DFT results

compound; space group; system; theory; remark; result; expt.
HfCuP; P-6m2; -; GGA-PBEsol; -; E_f -0.82 eV per atom; -
Pd2ZrSn; P6_3/mmc; -; r²SCAN; -; "absolute value of eQV_zz/h at the zirconium nucleus 24.4 MHz; highest ν_NQR(Zr) 7.33 MHz; EFG tensor eigenvalue Vzz for Sn 18.2 ×10²¹ V/m²; asymmetry parameter η of the Sn EFG tensor 0.00"; -
SrGeIrO6; P-31c; -; r2SCAN and HSE06; -; max. polar LO freq. 716 1/cm; -
YPt5Sb; P4/mmm; -; r²SCAN; -; "mean Bader charge on yttrium atoms 1.82 e; mean Bader charge on platinum atoms -0.55 e; mean Bader charge on antimony atoms 0.93 e"; -
ordered Hg0.5Zn0.5Se (110); Pna2_1; HgSe-terminated, with HgSe beneath, from the bulk band edges; HSE; -; surface electron affinity 4.81 eV; -
InSb2S4Cl; C2/m; -; r2SCAN+rVV10; -; E_f -0.62 eV per atom; -
NaSn2(PO4)3; R-3c; Al on Sn's site; r2SCAN with HSE06 band edges; further charges may be stable; emission bandwidth at 300 K for electron capture by a center of charge 0 0.88 eV; -
Ca2C; Fm-3m; -; r²SCAN; -; "density 2.50 g/cm³; E_coh 3.70 eV per atom"; -
In3GaAlAs5; R3m; -; GGA-PBEsol; -; bulk modulus 60 GPa; -
amorphous silicon-nitrogen-oxygen (36.4 at.% Si, 18.2 at.% N and 45.5 at.% O); -; Ag interstitial defect, mean over sites; HSE; "this method missed its lab check in oxides; a learned potential made the glass; HSE06 spreads holes too much in silica"; "E_vert(-1→0) referenced to the valence band maximum 2.13 eV; energy separation from the vertical -1 → 0 level up to the conduction band edge 3.29 eV"; -
Mn2ZrWO8; Cmmm; -; r2SCAN+U; -; effective mass of electrons 1.30 m_e; -
NiInPaS3; Cmcm; -; r²SCAN; -; energy offset between the first and second valence bands 0.00 eV; -
Ba2Mn2As2O; C2/m; -; r²SCAN; -; largest magnetic moment from the spin density integrated over an atomic sphere 3.62 μB; -
Ba2La4CuPtO10; Cmmm; -; HSE; -; size of the largest magnetic moment inside any copper atomic sphere 0.68 μB; -
VIr3/6H-SiC(0001) stack; -; -; r²SCAN; -; interface energy E_int 1.06 J/m²; -
AuCu3-type UAl3; -; -; HSE; -; net spin moment 0.00 μB/atom; -
Fe4Co3Mn; I4/mmm; -; GGA-PBEsol; -; E_f 0.04 eV per atom; -
V2MoSe2S4; P3m1; -; r2SCAN+SOC; -; "magnetocrystalline anisotropy constant -0.21 MJ/m³; magneto-crystalline anisotropy energy E_MCA -0.11 meV per magnetic atom"; -
AgZn2AlTe4; I-42m; -; r2SCAN+rVV10; -; "average frequency weighted by the Ag partial VDOS 85 1/cm; average frequency weighted by the Zn partial VDOS 134 1/cm; average frequency weighted by the Al partial VDOS 286 1/cm; average frequency weighted by the Te partial VDOS 114 1/cm"; -
KNaYCl5; C2/c; -; r2SCAN+rVV10; -; effective mass of electrons 2.40 m_e; -
Rh(111)–rock salt-type NbN(001) interface; -; -; r2SCAN+rVV10; -; "ideal work of separation 3.61 J/m²; Wad (capped at 2γ_metal) 3.61 J/m²; Young contact angle θY 69 °; interfacial spacing d 2.15 Å"; -
Ag2Pb2US6; C2/m; -; r2SCAN+rVV10 shifted to the HSE06 gap; -; "calculated optical absorption onset relative to Eg 0.20 eV; direct-transition absorption onset at α = 10 × 10⁴ cm⁻¹ 2.31 eV; direct-transition absorption coefficient α(589 nm) 4.5 per μm; photovoltaic efficiency limit of a 0.5 μm film from direct optical transitions 22.9 %"; -
δ′-LiAl3; Pm-3m; -; revPBE; -; "elastic stiffness c33 127 GPa; elastic stiffness c44 37.9 GPa; elastic stiffness c66 37.9 GPa"; -
C9H4Cl3IO; P-1; -; r2SCAN+rVV10; -; "bulk/shear modulus ratio 2.16; vl 2.83 km/s; transverse speed of sound 1.51 km/s; mean sound velocity vm 1.69 km/s; θD 205 K; glass limit of κ_lat 0.54 W m⁻¹ K⁻¹"; -
CuMgMnPtSe4; P-3m1; -; r2SCAN+rVV10; -; "E_hull (compound itself excluded from the hull) 42 meV/atom; electronic density of states at the Fermi level N(EF) 0.14 per eV per atom"; -
CsRe3S4Br2; P2_1/c; -; r2SCAN+SOC; -; "SOC-induced valence-band spin splitting 0.00 meV; valence-band linear Rashba/Dresselhaus spin-splitting coefficient 0.00 eV Å; spin splitting of the conduction band 0.00 meV; coefficient α of the linear-in-k spin splitting in the conduction band 0.00 eV Å"; -
Ba2NiRuGa6; R-3m; -; r²SCAN; -; "EFG tensor eigenvalue Vzz for Ba -6.60 ×10²¹ V/m²; asymmetry parameter η of the Ba EFG tensor 0.00; absolute value of eQV_zz/h at the barium nucleus 37.7 MHz; highest ν_NQR(Ba) 18.8 MHz; EFG tensor eigenvalue Vzz for Ni 2.16 ×10²¹ V/m²; asymmetry parameter η of the Ni EFG tensor 0.00"; -
Sc3Ga2; P4/mbm; -; r²SCAN; -; E_f -0.60 eV per atom; -
ordered Hf0.5Zr1.5GeN; P3m1; -; r²SCAN; -; "phonon-limited in-plane resistivity ρab at 300 K 18.95 μΩ·cm; 300 K lattice-scattering resistivity along c 47.78 μΩ·cm; electron-phonon coupling strength λ 0.640; 300 K electron mean free path 5.031 nm"; -
Si2SO3; Cc; P1 order with 54% unlike pairs; G0W0+BSE; -; "binding energy Eb of the lowest-energy direct exciton 1.192 eV; energy of the lowest optically active exciton 6.830 eV; n(589 nm) with excitonic effects 1.694"; -
B1 ZnO; -; -; HSE; -; "calculated min. direct gap 3.96 eV; calculated band gap in the presence of spin-orbit coupling 2.73 eV"; "ZnO (P63mc): band gap = 3.16 eV (powder, diffuse reflectance); ZnO (wurtzite, P63mc): band gap = 3.37 eV"
Cu2ReCl6; R-3; (0001) surface, slab: large; the study of adsorption in HSE06+D4 (starting from r2SCAN+rVV10's structures); -; CO adsorption energy (HSE06+D4) -0.57 eV; -